First-principles data

With DFT (r2SCAN), we obtain for Ag3Bi4O12 in Im-3, cubic a shear modulus of 50.7 GPa, a Young's modulus E of 135 GPa, a Poisson coefficient of 0.33, a D_calc of 8.08 g/cm3, a B of 130 GPa and a Ranganathan–Ostoja-Starzewski anisotropy index of 0.22.
With DFT (PBEsol), we obtain for In2Si2S3O3 in P1, triclinic an effective mass of electrons of 0.53 m_0.
With DFT (r2SCAN), we obtain for TaGaC in I4/mmm, tetragonal a calculated bandgap of 0.0 eV.
With r²SCAN+rVV10, we obtain for YAuNi in Imma a DOS near EF (about ±0.2 eV) of 0.583 states/eV per atom.
With r²SCAN shifted to the HSE06 gap, we obtain for Na2CdSiS4 in I-4, tetragonal a direct-transition absorption onset at α = 1 × 10⁴ cm⁻¹ of 4.16 eV, a calculated absorption onset relative to the band gap of 0.35 eV, a direct-transition absorption onset at α = 10 × 10⁴ cm⁻¹ of 4.82 eV, a linear absorption coefficient (direct transitions, 589 nm) of 0.00 per μm and an ideal solar conversion efficiency of a 0.5 micron thick PV cell without phonon-assisted absorption of 0.0 %.
Calculations on amorphous C53H47 (density 1.947 g/cm³) with r²SCAN+rVV10 (remark: a learned potential made the glass; the glass is under strong stress) yield a harmonic lattice specific heat CV at 500 K of 1.73 kJ/(kg K) and a harmonic lattice specific heat CV at 600 K of 2.02 kJ/(kg K).
Calculations on the (001) surface of BeCdSn2As4 in I-42m (ending in half a plane of BeCd over 2 As, from the bulk band edges) with hybrid DFT (HSE06) yield a conduction band minimum below the vacuum level of 4.8 eV.
With DFT (r2SCAN), we obtain for CsLi3Y2S5 in Cmcm, orthorhombic an electron density-of-states effective mass of 1.3 m_0, a conduction-band effective DOS at 300 K of 3.9e+19 cm⁻³, a gap to the next-higher conduction band of 0.00 eV, an effective mass of a hole (m*h) of 1.1 m_0, a hole DOS mass mdh of 1.7 m_0 and an effective density of states at the valence band edge at 300 K of 5.4e+19 cm⁻³.
Calculations on In(101) on top of Ta5N6(0001), coincidence cell 4 with r²SCAN+rVV10 yield a work per unit area to separate the interface into two free surfaces of 1.99 J/m2, a closest atomic contact across the interface of 2.86 Å and a junction contact potential of 0.0779 eV.
Calculations on La3Cu2In in P4/mmm, tetragonal with DFT (r2SCAN) yield an ε1 at 633 nm of -0.75 and an Im(ε) at 633 nm of 18.
Calculations on HgPtO2 in R-3m, rhombohedral with DFT (r2SCAN) yield a R at λ = 450 nm of 23 %, a R at λ = 550 nm of 31 %, a R at λ = 633 nm of 38 % and a R at λ = 650 nm of 40 %.
Calculations on Y5O4F7 in Aea2, orthorhombic with DFT (r2SCAN) yield a volume of 13 Å^3/atom.
Calculations on MgV5O12 in P1, triclinic with r²SCAN+U and HSE06 (remark: signs depend on the cell's orientation) yield a piezoelectric coefficient e31 of 0.17 C m⁻², a piezoelectric coefficient e32 of 0.00 C m⁻², a piezoelectric coefficient e33 of 0.10 C m⁻², a piezoelectric coefficient e34 of -0.06 C m⁻², a piezoelectric coefficient e35 of 0.01 C m⁻² and a piezoelectric coefficient e36 of -0.02 C m⁻².
With DFT (r2SCAN), we obtain for 6H-zinc(II) sulfide (under biaxial strain of -1% in the (10-10) plane) a volume of 19 Å^3/atom. Experiment gives unstrained ZnS (4-layer polytype, P63mc) a volume of 19.81 Å³/atom (diffraction).
Calculations on Pd3InAl2 in P4/mmm with DFT (r2SCAN) yield a DOS at the Fermi level of 0.25 per eV per atom.
Calculations on CrMnFe2 in F-43m, cubic with DFT (r2SCAN) yield a nearest-neighbour bond length d(Cr–Fe) of 2.52 Å, a nearest-neighbour bond length d(Cr–Mn) of 2.52 Å and a nearest-neighbour bond length d(Mn–Fe) of 2.52 Å.
Calculations on PbAu2SiSe4 in I222, orthorhombic (constrained to the BaAu2SiSe4 lattice) with optB88-vdW yield an effective mass of electrons of 0.44 m_0.
Calculations on LiMn3Se2S4 in P-3m1 with r²SCAN+rVV10 yield a free-carrier plasma frequency of 2.31 eV, an RMS Fermi velocity of 3.32 ×10⁵ m/s, a figure of merit ρ0λ of 33.0 ×10⁻¹⁶ Ω m², a minimum plasma energy ħω_p of 1.71 eV, a largest intraband plasma frequency of 2.56 eV and a resistivity–mean free path product along the best axis of 27.3 ×10⁻¹⁶ Ω m².
Calculations on langbeinite-type Rb2Cd2(SO4)3 with DFT (r2SCAN) yield an incompressibility of 37 GPa.
With r²SCAN+U, we obtain for ZnMnSnO4 in P4_122, tetragonal a root mean square atomic displacement (Zn, ∥ c, 298 K) of 0.082 Å, an rms vibrational amplitude of zinc in a direction perpendicular to c at 298 K of 0.083 Å, a root mean square atomic displacement (Mn, ∥ c, 298 K) of 0.080 Å, an rms vibrational amplitude of manganese in a direction perpendicular to c at 298 K of 0.078 Å, a root mean square atomic displacement (Sn, ∥ c, 298 K) of 0.065 Å and an rms vibrational amplitude of tin in a direction perpendicular to c at 298 K of 0.064 Å.
Calculations on Cs4V2O7 in C2/m, monoclinic with r²SCAN+U yield an incompressibility of 30 GPa.
With DFT (r2SCAN), we obtain for Tb2Mg in I4/mmm, tetragonal a N_5d(EF) of Tb in states/(eV·Tb atom) of 1.08.
With DFT (r2SCAN), we obtain for Ni2Cu8Au in C2/m, monoclinic a N_3d(EF) of Ni in states/(eV·Ni atom) of 0.97, a N_3d(EF) of Cu in states/(eV·Cu atom) of 0.12 and a N_5d(EF) of Au in states/(eV·Au atom) of 0.075.
With hybrid DFT (HSE06), we obtain for Zn6S5Te in Cm, monoclinic (ε_[010] = -1%, uniaxial) a calculated bandgap of 1.7 eV.
Calculations on SrPt4In in F-43m, cubic with DFT (r2SCAN) yield a colour parameter L* of 81, a CIE a* of 2, a b* of -2 and a chroma C* of 3.
Calculations on BiCoSe in P2_13, cubic with DFT (r2SCAN) yield an effective mass of electrons of 2.10 m_0.
With r²SCAN+rVV10, we obtain for Ni(111) bonded to scheelite-type BaWO4(001) (remark: this method failed a lab check: a work of adhesion's change between two substrates) a reversible work per unit area to separate the interface into two free surfaces of 0.75 J/m2, a W_adh (upper limit 2 × metal surface energy) of 0.75 J/m2 and a contact angle θ of 134 °.
Calculations on CB electrons in PrBi2O4Br in P4/mmm, tetragonal with hybrid DFT (HSE06) yield a maximum power factor per unit relaxation time (PF/τ) at 300 K of 2.4 ×10¹⁰ W/(m K² s), a maximum power factor per unit relaxation time (PF/τ) at 600 K of 6.9 ×10¹⁰ W/(m K² s) and a maximum power factor per unit relaxation time (PF/τ) at 900 K of 13 ×10¹⁰ W/(m K² s).
Calculations on BaNiAl6 in P4/mmm, tetragonal with DFT (r2SCAN) yield a N_5d(EF) of Ba in states/(eV·Ba atom) of 0.36, a N_3d(EF) of Ni in states/(eV·Ni atom) of 0.17 and a N_3p(EF) of Al in states/(eV·Al atom) of 0.23.
With anisotropic Eliashberg theory in r²SCAN, we obtain for Hf2Nb2In in P4/nmm, tetragonal a r2SCAN superconducting critical temperature from the anisotropic Eliashberg equations of 9.2 K.
With DFT (r2SCAN), we obtain for BaMgSn2Se6 in C2/c, monoclinic a D_calc of 4.84 g/cm3, an E_compound − E_competing phases of 28 meV/atom and an atomisation energy per atom of 3.57 eV atom⁻¹.
With DFT (PBEsol), we obtain for LuAgOSe in P4/nmm, tetragonal a lowest q = 0 optical phonon frequency ν_opt (minus sign if imaginary) of 26.90 cm-1.